DFT results

Compound & Space group & Case & Functional & Volume per atom [A^3/atom] & measured \\
\hline
TaV2Ni6Mg3 & Cmmm & - & BEEF-vdW & 13.6 & - \\
La3Sb2S & Fddd & - & rev-vdW-DF2 & 31.2 & - \\
YPdRuO5 & Pbam & - & r²SCAN & 11.9 & - \\
Rb3MnFe2F9 & P4/mmm & - & PBE+U & 15.6 & - \\
Fe2VO4 & C2/m & - & r²SCAN+U & 10.8 & - \\
CeMnSe3 & P21/m & - & r²SCAN & 23.9 & - \\
SiPF7 & R3m & - & r²SCAN+rVV10 & 16.1 & - \\
Na2H2S & I4/mmm & - & r²SCAN & 14.6 & - \\
TiCrP & P-62m & - & GGA-PBEsol & 12.4 & volume = 12.96 Å³/atom (diffraction) \\
NbMoCu3Al3 & Pmm2 & - & MACE-MPA-0 (machine-learned potential) & 14.7 & - \\
VHf2NbC4 & Pmmm & - & MACE-MPA-0 (machine-learned potential) & 11.5 & - \\
CdHgGeSiP4 & I-4 & - & MACE-MPA-0+D3(BJ) (machine-learned potential) & 21.7 & - \\
DyCu4In & F-43m & - & r²SCAN & 15.3 & - \\
CdGaAsS & R3m & - & r²SCAN & 23.9 & - \\
rock-salt TaC & - & -1% biaxial strain parallel to (110) & HSE & 10.9 & unstrained TaC (Fm-3m): volume = 11.04 Å³/atom (diffraction) \\
Na2RbPS4 & I-42m & - & r²SCAN+SOC & 25.9 & - \\
Cu2ZnIn2Se5 & Cm & - & GGA-PBEsol & 23.7 & - \\
YSbAt6 & C2 & - & r²SCAN+rVV10 & 44.9 & - \\
BaAg6Sb2 & P4/mmm & - & r²SCAN & 23.5 & - \\
MgGeO3 & P21/m & - & r²SCAN+D3(BJ) & 11.8 & MgGeO3 (C2/c): volume = 10.88 Å³/atom (293 K, diffraction) \\
TiCu3Al2 & P63/mmc & - & r²SCAN & 13.5 & - \\
Ca2ZrO4 & P4122 & - & r²SCANh & 14.8 & - \\
PtCu5Co4 & P3m1 & - & MACE-MPA-0 (machine-learned potential) & 12.1 & - \\
Zr3PtB3 & P2/m & - & r²SCAN & 13.6 & - \\